DFT results

Experiment gives Zn2GeO4 (R-3) a band gap of 4.6 eV (willemite). Calculations on rhombohedral Zn$_{2}$GeO$_{4}$ with HSEsol yield a calculated band gap of 4.07 eV.
In the lab, ScPO4 (I41/amd) shows a band gap of 7.2 eV. Calculations on ScPO$_{4}$ [P6$_{2}$22] with HSE06 yield a calculated band gap of 6.87 eV.
With HSE06, we obtain for AgRbO [I4/mmm] a calculated band gap of 2.85 eV.
When FeSrO3 (Pm-3m) is measured, the band gap is 0.0 eV (film, ellipsometry). With TM, we obtain for cubic perovskite FeSrO$_{3}$ (+1.5% [001] uniaxial strain) a calculated band gap of 0.00 eV.
Experimentally, unstrained BaSi2 (orthorhombic, BaSi2 type, Pnma) has a band gap of 1.3 eV (300 K, indirect; one of two listed values). Calculations on trigonal BaSi$_{2}$ [P-3m1] (+1.6% [11-20] uniaxial strain) with rSCAN yield a calculated band gap of 0.00 eV.
With HLE16, we obtain for ordered SrS$_{0.5}$Te$_{0.5}$ [R-3m] a calculated band gap of 2.94 eV.
Calculations on Al$_{2}$Ru$_{3}$Si [Cmmm] ((100) in-plane biaxial strain of +1.5%) with PBEsol yield a calculated band gap of 0.00 eV.
With r²SCAN+U, we obtain for Na6CoCl8 [R-3m] a calculated band gap of 3.54 eV.
Calculations on cubic perovskite AlNdO$_{3}$ with HSE06 (remark: 4f levels left out) yield a calculated band gap of 4.33 eV.
Calculations on LuNa$_{2}$F$_{6}$ [P1] with HSE06 yield a calculated band gap of 2.44 eV.
With an optimally tuned hybrid with spin-orbit coupling, we obtain for NH$_{4}$In$_{4}$IBr$_{4}$ [P-4] a calculated band gap of 2.54 eV.
Calculations on KNaS2O7 [P-1] with HSE06 yield a calculated band gap of 7.51 eV.
Calculations on TiMgSiO$_{5}$ [P1] with HSE06 yield a calculated band gap of 4.59 eV.
Calculations on BiY$_{3}$Li$_{4}$S$_{8}$ [R-3m] with HSE06 yield a calculated band gap of 2.82 eV.
Calculations on AgK$_{5}$O$_{2}$Te [P4/mmm] with HSE06 yield a calculated band gap of 2.64 eV.
With DD-RSH-CAM, we obtain for KRbGa2F6 [P1] a calculated band gap of 9.11 eV.